Simulation summary

Ti4Au3Zn2 (C2/m) by DFT-r2SCAN → states at Fermi level with spin-orbit coupling 0.52 per eV per atom
Pt(111)/1L-h-BN contact by r2SCAN+rVV10 → unrelaxed work of separation 0.496 J/m², spacing 3.27 Å, work function of the contact 5.823 eV, change of vacuum level on adding the sheet -0.837 eV
Ge2Sn3S2Se8 (P3m1) by r2SCAN-L → calculated smallest direct gap 0.627 eV
(101)-oriented Y4Si2O7S3 surface (I41/amd), outermost layer a half layer of S, subsurface Si, from the bulk band edges by DFT-r2SCAN → surface electron affinity 2.78 eV
CaCdOS (P63mc), lattice fixed to that of CaCdOSe by SG4 → lowest optical phonon at the zone centre (negative if imaginary) 47.12 cm⁻¹, mean electronic relative permittivity 5.135, long-wavelength refractive index (mean over directions) 2.266, birefringence (extraordinary less ordinary index) -0.092
Ba2Ag3Sb5 (C2/c) by r2SCAN+rVV10 → field gradient Vzz (Ba) -1.68 ×10²¹ V/m², field gradient's asymmetry (Ba) 0.17, quadrupole coupling size (Ba) 9.58 MHz, highest NQR line (Ba) 4.81 MHz
BeGeN2 (Pna21) by DFT-HSE06 → calculated least direct gap 5.03 eV; vs observed: BeGeN2 (Pmc21): band gap = 4.9 eV (powder, diffuse reflectance)
Sr3Ni2Ge4 (C2/m) by DFT-r2SCAN → reflectance (450 nm) 37 %, reflectance (550 nm) 42 %, reflectance (633 nm) 48 %, reflectance (650 nm) 48 %
Ni4Ta2O9 (P-3c1) by r2SCAN+U shifted to the HSE06 gap → refractive index at long wavelengths 2.12, electronic permittivity 4.48, refractive index at 589 nm 2.17, birefringence at long wavelengths 0.051, birefringence at 589 nm 0.056, Abbe number 31
Cs2AgAsI6 (Fm-3m) by r2SCAN+rVV10 → electrons per atom (filled shells, As 4p) 2.7, electrons per atom (filled shells, I 5p) 5.4, band centre from the valence band top (filled shells, I 5p) -1.89 eV
WMo2 (P-3m1) by DFT-r2SCAN → absorption of a small sphere in water (400 to 700 nm) 9.3 μm²/μm³, absorption of a small sphere in water (700 to 1350 nm) 4.8 μm²/μm³
Ca2Ir2Zn3Ga (Cm) by DFT-r2SCAN → reflectance (450 nm) 58 %, reflectance (550 nm) 62 %, reflectance (633 nm) 61 %, reflectance (650 nm) 61 %
PbCd7S8 (Amm2), As dopant on a S site (As_S) (site 3 of 4), 12.5% As doping by DFT-r2SCAN → lattice constant a 8.495 Å, lattice constant b 8.383 Å, lattice constant c 11.94 Å, mean distance from the doped site to its 4 nearest neighbours 2.618 Å, change in volume per atom 0.167 %
MnSn5Se6 (C2/m), (131) surface, ending in Se over MnSn5Se4 by r2SCAN+rVV10 → outer atoms move out from slab middle (Se) -0.23 Å
Li2In2Se3Te (C2) by DFT-r2SCAN → lowest optical phonon at the zone centre (negative if imaginary) 58.57 cm⁻¹, mean electronic relative permittivity 5.669, long-wavelength refractive index (mean over directions) 2.381
MgHfPdZn (F-43m) by DFT-r2SCAN → wavelength (dip in reflectance) 420 nm, reflectance (dip in reflectance) 36 %
Ti24.1Nb6.5Bi2O67.4 glass by r2SCAN+rVV10 (remark: a learned potential made the glass) → density 4.40 g/cm³
Ca3Hf2N4 (P-3m1) by r2SCAN, from the optical spectrum → plasma energy of the free electrons 2.95 eV
C14 Laves phase TiCr2, (0001) biaxial strain, ε = -1% by HISS → volume 12.7 Å³/atom; vs observed: unstrained TiCr2 (P63/mmc): volume = 14.05 Å³/atom (diffraction)
Mg6InGa5 (Immm) by DFT-r2SCAN → field gradient Vzz (In) -3.48 ×10²¹ V/m², field gradient's asymmetry (In) 0.18, quadrupole coupling size (In) 64.9 MHz, highest NQR line (In) 10.8 MHz
Sc3Ni2Ge3 (Cmcm) by DFT-r2SCAN → field gradient Vzz (Ni) 2.38 ×10²¹ V/m², field gradient's asymmetry (Ni) 0.87, quadrupole coupling size (Ni) 9.30 MHz, highest NQR line (Ni) 5.20 MHz
BaCu2HfS4 (I222) by DFT-r2SCAN → refractive indices for light polarised (along a) 2.497, refractive indices for light polarised (along b) 2.366, refractive indices for light polarised (along c) 2.416
Ti2TaVN2 (P4mm) by DFT-PBEsol (remark: doubtful: two programs disagree under PBEsol) → extinction coefficient at 589 nm 3.137, extinction coefficient at 193 nm 2.237
Sr2Rh3O8 (C2/m) by DFT-r2SCAN → distance to the next valence band of its spin 0.06 eV
ZnS(110) (F-43m)/Si(110) (Fd-3m) junction by r2SCAN+rVV10 with dielectric-dependent hybrid r2SCAN band edges → valence offset (film less substrate) -1.94 eV; vs observed: the interface of Si with ZnS: valence band offset = 0.7 eV (in size, (111) face)
Mg3GaN3 (Cc) by DFT-r2SCAN → bulk modulus 125 GPa
Ba2GaNbO6 (Fm-3m) by DFT-HSE06 → calculated smallest direct gap 4.960 eV
Lu31YO32(O2)16 (Cm) by DFT-r2SCAN → density 9.32 g/cm³, energy above competing phases 24 meV/atom, cohesive energy 6.53 eV/atom
SrTiO3, Ca migration by the interstitial mechanism, tetragonal, charge +2 by CCSD(T) embedded in RPA+ (remark: this method missed its lab check) → migration barrier (in all three dimensions) 1.53 eV
Fm-3m CeO2(110) on Fm-3m KH(110) by r2SCAN+rVV10 → work of separation 1.15 J/m², shortest distance across 2.31 Å, interface dipole 0.42 eV
(001)-oriented Sr2RhN surface (P4/mmm), outermost layer a half layer of Rh, subsurface Sr2N by r2SCAN+rVV10 → work function 2.98 eV
Ti6B2C3O2 (R-3m) by DFT-r2SCAN → net moment 0.00 μB/atom